MgPd3B [Cm]
functional: r²SCAN
interband part of Im ε(ω) at a photon energy of 0.5 eV: 68
interband part of Im ε(ω) at a photon energy of 0.75 eV: 48
interband part of Im ε(ω) at a photon energy of 1 eV: 33
interband part of Im ε(ω) at a photon energy of 1.25 eV: 31
interband part of Im ε(ω) at a photon energy of 1.5 eV: 22
interband part of Im ε(ω) at a photon energy of 2 eV: 13

CaYPt4Si4 [P4mm], (111) surface
functional: r²SCAN
surface energy σ: 1.34 J/m^2

A-type Y2O3 [P-3m1], (01-11) surface, ending in O over Y, from the bulk band edges
functional: r²SCAN
surface electron affinity: 1.00 eV
experiment: Y2O3 (Ia-3): surface electron affinity 1.84 eV

Na2LiCrCl6 [R3]
functional: r²SCAN+U
electron band mass: 5.20 m0

C4H5CdN3O6 [P21/c]
functional: r²SCAN+rVV10
N 2p orbital occupancy per atom: 3.5
N 2p-band center vs. VBM (occupied states): -4.66 eV
H 1s orbital occupancy per atom: 0.4
H 1s-band center vs. VBM (occupied states): -6.91 eV

HfTiO4 [I41md], (100) facet, outermost layer O, subsurface HfTiO2, from the bulk band edges
functional: HSE
surface ionization potential: 8.19 eV

MgCdO2 [Cm], Cl on O's site, site 2a at 0.31 0 0.46, in the growth that favours it most
functional: r²SCAN with HSE06 band edges
remark: further charges may be stable
formation energy at the VBM for charge state +1: -1.43 eV

YAsO4 [Cmcm]
functional: r²SCAN
mean atomic volume: 14.5 Å³ per atom
experiment: YAsO4 (I41/amd): volume 12.40 Å³/atom (diffraction)